r2SCAN gives intermetallic PtAu₁₅ in P-6m2, No. 187 an energy above the convex hull of 12 meV per atom, a cohesive energy Ec of 3.55 eV atom⁻¹, a DOS at EF of 0.34 per eV per atom, an unrenormalized Sommerfeld coefficient γ0 of 13.0 mJ/(mol K²), a crystallographic density Dx of 18.77 g/cm^3 and a formation enthalpy with spin-orbit coupling of 0.013 eV atom⁻¹.

r2SCAN gives ordered Zr₀.₅Ti₀.₅GeSb in P4mm, No. 99 an energy above the convex hull of 16 meV per atom, a cohesive energy Ec of 4.41 eV atom⁻¹, a DOS at EF of 0.37 per eV per atom, an unrenormalized Sommerfeld coefficient γ0 of 2.58 mJ/(mol K²), a crystallographic density Dx of 7.30 g/cm^3 and a formation enthalpy with spin-orbit coupling of -0.539 eV atom⁻¹.

r²SCAN+rVV10 predicts that glassy HfO₂–Sc₂O₃ (76.5 mol% HfO₂, 23.5 mol% Sc₂O₃) (remark: a learned potential made the glass) has a phonon contribution to the entropy at 300 K of 2.33 k_B per atom and an energy of zero-point motion of 67.9 meV per atom.

r2SCAN predicts that CeMo6S8 in R-3 has an energy above the convex hull of 0.0 meV per atom, a cohesive energy Ec of 5.19 eV atom⁻¹, a DOS at EF of 0.41 per eV per atom, an unrenormalized Sommerfeld coefficient γ0 of 14.5 mJ/(mol K²) and a crystallographic density Dx of 5.79 g/cm^3.

When AgGaS2 (I-42d) is measured, the heat capacity is 97.6 J/(mol K) (292 K). r2SCAN predicts that tetragonal silver gallium sulfide (AgGaS2) has a Cv (T = 50 K) of 32.0 J/(mol K), a Cv (T = 100 K) of 56.4 J/(mol K), a Cv (T = 200 K) of 82.0 J/(mol K), a Cv (T = 298 K) of 90.8 J/(mol K), a Cv (T = 600 K) of 97.2 J/(mol K) and a Cv (T = 1000 K) of 98.8 J/(mol K).

r2SCAN predicts that AlGeP in P3m1, No. 156 has a vibrational contribution to the entropy at 50 K of 5.1 J/(mol K), a vibrational contribution to the entropy at 100 K of 18.6 J/(mol K), a vibrational contribution to the entropy at 200 K of 48.3 J/(mol K), a vibrational contribution to the entropy at 298 K of 72.0 J/(mol K), a vibrational contribution to the entropy at 600 K of 120.0 J/(mol K) and a vibrational contribution to the entropy at 1000 K of 157.5 J/(mol K).

r²SCAN+rVV10 predicts that Ba₂TaS₄ (barium tantalum sulfide) in I4/mmm, No. 139 has an energy above the convex hull of 29 meV per atom, a cohesive energy Ec of 5.53 eV atom⁻¹, a DOS at EF of 0.28 per eV per atom, an unrenormalized Sommerfeld coefficient γ0 of 4.55 mJ/(mol K²), a crystallographic density Dx of 5.39 g/cm^3 and a formation enthalpy with spin-orbit coupling of -1.943 eV atom⁻¹.

r2SCAN predicts that intermetallic Mg₂Pd₅Au in Pbam, No. 55 has an energy above the convex hull of 11 meV per atom, a cohesive energy Ec of 3.91 eV atom⁻¹, a DOS at EF of 0.73 per eV per atom, an unrenormalized Sommerfeld coefficient γ0 of 13.68 mJ/(mol K²), a crystallographic density Dx of 10.4 g/cm^3 and a formation enthalpy with spin-orbit coupling of -0.496 eV atom⁻¹.

PBEsol+DMFT predicts that ordered Ba₀.₅Ca₀.₅Ta₀.₅Nb₀.₅O₃ in F-43m, No. 216 (+3% uniaxial strain along [001]) has a linear specific heat coefficient γ of 4.555 mJ/(mol K²).

r²SCAN, quasi-harmonic to first order, at constant pressure, with the electrons' part, if any predicts that TiNiAs₂ (titanium nickel arsenide) in Pnma, No. 62 has a r2SCAN-calculated heat capacity Cp at 300 K of 96.0 J/(mol K).

r²SCAN, harmonic, at constant volume predicts that Ba3Sc2O5Te in P4/mmm has a harmonic phonon specific heat Cph at 298 K using the r2SCAN functional of 238 J/(mol K).

PBEsol+DMFT predicts that Ti₂TaC (titanium tantalum carbide) in P6₃/mmc, No. 194 (at 10 GPa) has a linear specific heat coefficient γ of 9.280 mJ/(mol K²).

r²SCAN, harmonic predicts that intermetallic ScGa in Cmcm, No. 63 has an upper-to-lower edge frequency ratio of the lowest phonon band gap (r2SCAN, 1 if no gap) of 1, a r2SCAN-calculated energy of zero-point motion of 31.1 meV per atom and a r²SCAN-calculated S_vib at 298 K of 64.6 J/(mol K).

r2SCAN gives intermetallic CaAu₂Sn₃ in C2/m, No. 12 an energy above the convex hull of 55 meV per atom, a cohesive energy Ec of 3.51 eV atom⁻¹, a DOS at EF of 0.37 per eV per atom, an unrenormalized Sommerfeld coefficient γ0 of 5.28 mJ/(mol K²), a crystallographic density Dx of 8.95 g/cm^3 and a formation enthalpy with spin-orbit coupling of -0.405 eV atom⁻¹.

r2SCAN gives CaYPd₅Ge₂ (calcium yttrium palladium germanide) in P4/mmm, No. 123 an energy above the convex hull of 71 meV per atom, a cohesive energy Ec of 4.58 eV atom⁻¹, a DOS at EF of 0.51 per eV per atom, an unrenormalized Sommerfeld coefficient γ0 of 10.80 mJ/(mol K²) and a crystallographic density Dx of 8.37 g/cm^3.

r²SCAN+U predicts that La₂MnVO₆ (lanthanum manganese vanadium oxide) in P2₁/c, No. 14 has a Cv (T = 50 K) of 36 J/(mol K), a Cv (T = 100 K) of 94 J/(mol K), a Cv (T = 200 K) of 171 J/(mol K), a Cv (T = 298 K) of 206 J/(mol K), a Cv (T = 600 K) of 237 J/(mol K) and a Cv (T = 1000 K) of 245 J/(mol K).

r2SCAN gives intermetallic DyNi₄Cd in F-43m, No. 216 a vibrational contribution to the entropy at 50 K of 16.8 J/(mol K), a vibrational contribution to the entropy at 100 K of 64.2 J/(mol K), a vibrational contribution to the entropy at 200 K of 145.8 J/(mol K), a vibrational contribution to the entropy at 298 K of 200.4 J/(mol K), a vibrational contribution to the entropy at 600 K of 301.8 J/(mol K) and a vibrational contribution to the entropy at 1000 K of 378.0 J/(mol K).

r²SCAN+DMFT at 600 K with a fixed double counting predicts that intermetallic ZrTiMn₃Ni in R3m, No. 160 (double counting: fixed, bands: r2scan, kelvin: 600) has a relative DMFT spectral weight of the magnetic ions at the poorer gap edge (taken as 0 for no gap or a gap set by a wide band) of 0.00 % and an electronic heat capacity coefficient by DMFT of 45.0 mJ/(mol K²).

r2SCAN gives La₂Ni₂Ge (lanthanum nickel germanide) in C2/c, No. 15 an energy above the convex hull of 59 meV per atom, a cohesive energy Ec of 4.75 eV atom⁻¹, a DOS at EF of 0.40 per eV per atom, an unrenormalized Sommerfeld coefficient γ0 of 4.75 mJ/(mol K²) and a crystallographic density Dx of 7.70 g/cm^3.

PBEsol+DMFT gives V₄TaC₅ (vanadium tantalum carbide) in I4/m, No. 87 a linear specific heat coefficient γ of 16.18 mJ/(mol K²).

r2SCAN predicts that intermetallic Ti₄PdBi₂ in I4/mcm, No. 140 has an energy above the convex hull of 21 meV per atom, a cohesive energy Ec of 4.24 eV atom⁻¹, a DOS at EF of 0.65 per eV per atom, an unrenormalized Sommerfeld coefficient γ0 of 10.71 mJ/(mol K²), a crystallographic density Dx of 8.28 g/cm^3 and a formation enthalpy with spin-orbit coupling of -0.297 eV atom⁻¹.

r2SCAN predicts that intermetallic Ta₅Sn in Cmmm, No. 65 has an energy above the convex hull of 40 meV per atom, a cohesive energy Ec of 7.22 eV atom⁻¹, a DOS at EF of 0.56 per eV per atom, an unrenormalized Sommerfeld coefficient γ0 of 7.92 mJ/(mol K²), a crystallographic density Dx of 15.36 g/cm^3 and a formation enthalpy with spin-orbit coupling of -0.054 eV atom⁻¹.

r2SCAN predicts that intermetallic MgHfRh₂ in P4/mmm, No. 123 has an energy above the convex hull of 21 meV per atom, a cohesive energy Ec of 5.62 eV atom⁻¹, a DOS at EF of 0.12 per eV per atom, an unrenormalized Sommerfeld coefficient γ0 of 1.12 mJ/(mol K²), a crystallographic density Dx of 10.71 g/cm^3 and a formation enthalpy with spin-orbit coupling of -0.888 eV atom⁻¹.

r²SCAN+rVV10 gives MgZrSe3 in P21/m a vibrational contribution to the entropy at 50 K of 19.5 J/(mol K), a vibrational contribution to the entropy at 100 K of 61.5 J/(mol K), a vibrational contribution to the entropy at 200 K of 129.5 J/(mol K), a vibrational contribution to the entropy at 298 K of 175.5 J/(mol K), a vibrational contribution to the entropy at 600 K of 260.0 J/(mol K) and a vibrational contribution to the entropy at 1000 K of 323.0 J/(mol K).

r2SCAN predicts that Hf₁₂ZrN₇ (hafnium zirconium nitride) in R-3, No. 148 has an energy above the convex hull of 94 meV per atom, a cohesive energy Ec of 7.11 eV atom⁻¹, a DOS at EF of 0.58 per eV per atom, an unrenormalized Sommerfeld coefficient γ0 of 27.4 mJ/(mol K²), a crystallographic density Dx of 12.79 g/cm^3 and a formation enthalpy with spin-orbit coupling of -1.331 eV atom⁻¹.

PBEsol+DMFT predicts that intermetallic NiIr₃Co₄ in C222, No. 21 has a linear specific heat coefficient γ of 63.872 mJ/(mol K²).

r2SCAN gives CGeV₃ in Cmcm, No. 63 a mean atomic volume Vat (T = 300 K) of 12.02 Å³/atom, a density at 300 K of 6.56 g/cm^3, a bulk modulus K0 in the static approximation of 205 GPa, a 0 K bulk modulus of 200 GPa, a 300 K bulk modulus of 195 GPa and an isobaric heat capacity at 300 K of 105.0 J/(mol K).

r2SCAN predicts that Hf4ZrRh5 in P4/mmm has an energy above the convex hull of 74 meV per atom, a cohesive energy Ec of 6.70 eV atom⁻¹, a DOS at EF of 0.78 per eV per atom, an unrenormalized Sommerfeld coefficient γ0 of 18.4 mJ/(mol K²), a crystallographic density Dx of 12.64 g/cm^3 and a formation enthalpy with spin-orbit coupling of -0.871 eV atom⁻¹.

r2SCAN gives intermetallic Pt₅Cu₄Al in P4/mmm, No. 123 an energy above the convex hull of 48 meV per atom, a cohesive energy Ec of 5.13 eV atom⁻¹, a DOS at EF of 0.46 per eV per atom, an unrenormalized Sommerfeld coefficient γ0 of 10.9 mJ/(mol K²), a crystallographic density Dx of 15.44 g/cm^3 and a formation enthalpy with spin-orbit coupling of -0.351 eV atom⁻¹.

r²SCAN, harmonic, at constant volume predicts that YRu₂Si₂ (yttrium ruthenium silicide) in I4/mmm, No. 139 has a harmonic phonon specific heat Cph at 298 K using the r2SCAN functional of 109.5 J/(mol K).

r2SCAN predicts that Y3Pt7Ga4 in C2/m has an energy above the convex hull of 16 meV per atom, a cohesive energy Ec of 5.62 eV atom⁻¹, a DOS at EF of 0.39 per eV per atom, an unrenormalized Sommerfeld coefficient γ0 of 12.7 mJ/(mol K²), a crystallographic density Dx of 12.83 g/cm^3 and a formation enthalpy with spin-orbit coupling of -1.058 eV atom⁻¹.

Measurements on ZrCr2 (Fd-3m) find a linear thermal expansion coefficient of 10.3 10⁻⁶/K (298 to 1073 K, high-temperature X-ray diffraction). Measurements on Zr0.3333Cr0.6667 (alloy, P63/mmc) find a standard entropy of 28.46 J/(mol K) (298 K, relaxation calorimetry from 1.8 K). r2SCAN gives C15 ZrCr2 in Fd-3m a softest optical mode frequency at q = 0 (negative if unstable) of 186.4 cm-1, a directionally averaged linear coefficient of thermal expansion (CTE) at 300 K of 6.401 ppm/K, a macroscopic Grüneisen parameter at 300 K of 1.415, a Cp at 300 K of 70.62 J/(mol K) and an entropy at 298.15 K of 83.34 J/(mol K).